Computed values

EuMn₂Sb₂ (P-3m1)
functional: r2SCAN+rVV10
Eu-site μ_spin magnitude (incl. SOC): 6.82 Bohr magnetons
Mn-site μ_spin magnitude (incl. SOC): 4.21 Bohr magnetons
total spin magnetic moment with spin-orbit coupling: 6.97 μB per formula unit

LaRhP (P63/mmc)
functional: r²SCAN
bulk elastic modulus: 120 GPa

Cs₂NpF₇ (C2/c)
functional: r2SCAN+U
Np-site μ_spin magnitude (incl. SOC): 1.66 Bohr magnetons
total spin magnetic moment with spin-orbit coupling: 1.88 μB per formula unit

Cu2GeS3 (Imm2), on the lattice of Cu2GeSe3
functional: HISS
remark: doubtful
theoretical VBM–CBM gap: 0.58 eV
measured: unstrained Cu2GeS3 (Cc): band gap 1.59 eV (exciton photoluminescence)

P42/mnm CrO2(101) on Pm-3m LaB6(111)
functional: r2SCAN+rVV10
W_sep: 2.21 J/m2
minimum atom–atom distance between film and substrate: 1.40 angstrom
Φ(CrO₂) − Φ(LaB₆): 2.08 eV

Hg₃Nb₂(SO₄)F₁₀ (Fdd2)
functional: r2SCAN+rVV10
mean Bader basin volume V_Bader of Hg: 25.8 Å3
mean Bader basin volume V_Bader of Nb: 8.6 Å3
mean Bader basin volume V_Bader of S: 3.4 Å3
mean Bader basin volume V_Bader of O: 15.0 Å3
mean Bader basin volume V_Bader of F: 15.3 Å3

Ti₂Al (Cmcm)
functional: r²SCAN
aluminum electric field gradient (Vzz): 2.13 ×10²¹ V/m²
aluminum electric field gradient (EFG) asymmetry parameter: 0.05
Al NQCC (absolute value): 7.56 MHz
maximum aluminum nuclear quadrupole resonance (NQR) frequency: 2.27 MHz

CdZn3O4 (P3m1)
functional: HSE06
theoretical minimum direct band gap: 1.75 eV
theoretical Eg^SOC: 1.74 eV
ρ: 5.97 g/cm³
energy above the convex hull of competing phases: 42 meV per atom
measured: CdZn3O4 (alloy, P63mc): band gap 2.46 eV (film, near-band-edge luminescence)

(010)-oriented Sr₂MoO₄ surface (Pbca), O termination above Sr
functional: r2SCAN+U
surface energy γ: 0.81 J/m2

(10-11)-oriented Li₅Sn₂ surface (R-3m)
functional: r2SCAN+rVV10
work function: 2.83 eV

amorphous Si62P30Y8 oxide
functional: r2SCAN+rVV10
remark: a learned potential made the glass
mass density: 2.52 g/cm³

ScNiP (Pnma), valence-band holes
functional: r2SCAN with spin–orbit coupling
remark: The undoped crystal's own electrons and holes change the coefficient by 10 μV/K or more up to 10²⁰ per cm³ at 300 K, up to 10²⁰ at 600 K and up to 10²¹ at 900 K, and the second set's often at heavier doping and lower temperature too. Those values, of which some even have their sign reversed, hang on the overlap, and on giving electrons and holes the same relaxation time. r2SCAN can close a real gap. HSE06 gives these bands no gap
Seebeck coefficient α for a doping density of 1e+18/cm³ at 900 K: -39 μV/K
Seebeck coefficient α for a doping density of 1e+19/cm³ at 900 K: -38 μV/K
Seebeck coefficient α for a doping density of 1e+20/cm³ at 900 K: -24 μV/K
Seebeck coefficient α for a doping density of 1e+21/cm³ at 900 K: 61 μV/K

cubic BAs, under +5.4% shear between [110] and [001]
functional: M05-2X
theoretical direct band gap: 5.520 eV
measured: unstrained BAs (zinc blende, F-43m): smallest direct gap 4.12 eV (300 K, spectroscopic ellipsometry)

hexagonal BaFeO₃
functional: r2SCAN+rVV10
electronic density of states near the Fermi level (within about 0.4 eV): 0.233 states/eV per atom
spin polarization P close to the Fermi level: -90.65 %
maximum local spin moment: 3.766 Bohr magnetons

(010)-oriented LaNi₂Al₅ surface (Immm), 14.0 Å thick film
functional: PBEsol
electronic density of states near the Fermi level (within about 0.2 eV): 0.428 states/eV per atom

K₂SrNp₂O₇ (I4/mmm)
functional: r2SCAN+U
Sr NQCC (absolute value): 4.57 MHz
maximum strontium nuclear quadrupole resonance (NQR) frequency: 0.761 MHz

N (Cmcm)
functional: vdW-DF3-opt1
remark: doubtful
me*: 2.47 m₀

MgPd₅Au₂ (I4/mmm)
functional: r²SCAN
average QTAIM charge of Mg: 1.64 e
average QTAIM charge of Pd: -0.16 e
average QTAIM charge of Au: -0.42 e

AgAuS₂ (C2/m), T = 600 K
functional: r2SCAN+rVV10
median mean free path of heat carriers: 3.9 nm
median heat-carrier speed: 1.7 km/s
median phonon lifetime (heat-carrying modes): 2.0 ps

Li₄NpO₅ (I4/m)
functional: r2SCAN+U
NN Np–O separation: 2.00 angstrom
NN Li–O separation: 2.02 angstrom

V₂RuIr (Immm)
functional: r²SCAN
total DOS at the Fermi energy calculated with SOC: 0.47 per eV per atom
atomization energy per atom with SOC: 5.91 eV per atom

cubic Y₂O₃, aluminum-calcium pair (Al_{Y}–Ca_{Y})
functional: HSE06
remark: the host may rearrange around Al_Y–Ca_Y(+1)
E(+/0) - E_VBM: 0.95 eV
E_CBM - E(+/0): 4.71 eV

CdSb-type ZnAs
functional: r²SCAN
band-gap shift per unit pressure: 8.8 meV/GPa
theoretical volume deformation potential of the band gap aV: -0.64 eV
theoretical derivative of the smallest direct gap with respect to ln V: -3.22 eV
bulk modulus: 72.7 GPa

Zr3Zn3C (Fd-3m), Zn migration by the interstitial mechanism, path: the easiest
functional: r2SCAN on a learned potential's paths
migration energy ΔEm: 0.57 eV

ErH₂/Si(110) interface
functional: r²SCAN
interface energy per unit area: 0.92 J/m2

ZrSiO₄, diffusion of interstitial chlorine, zircon-type, 1- charge state
functional: RPA+ on HSE06's orbitals
remark: In r2SCAN a form with the displaced host atom further from the guest, or the host further rearranged, lies up to 0.5 eV below the lowest compact form; this method missed its lab check
ΔEm ([0 0 1] direction): 0.06 eV

Ta₄GaC₂S (P-6m2)
functional: r²SCAN
shear modulus μ: 113 GPa
tensile modulus: 287 GPa
Poisson's ratio: 0.27
ρ: 12.7 g/cm³
bulk modulus: 207 GPa
universal anisotropy index A^U: 0.61

CdFe₂AsO₄ (C2/c)
functional: r2SCAN+U
NN Fe–O separation: 1.98 angstrom
NN As–O separation: 2.15 angstrom
NN Cd–O separation: 2.26 angstrom

LiAg₂TlSe₂ (P-3m1)
functional: HSE06
me*: 0.11 m₀

MnAl₂I₆Br₂ (C2/m)
functional: r2SCAN+U+rVV10
NN Al–Br separation: 2.34 angstrom
NN Al–I separation: 2.49 angstrom
NN Mn–Br separation: 2.79 angstrom

trigonal SrSb₂O₆(11-20) with a tetragonal BaAu₂O₄(110) overlayer
functional: r2SCAN+rVV10
W_sep: 1.00 J/m2
minimum atom–atom distance between film and substrate: 1.96 angstrom
interface dipole: -0.05 eV

La₂YAlO₆ (R-3)
functional: r²SCAN
formation energy from the elements: -3.62 eV per atom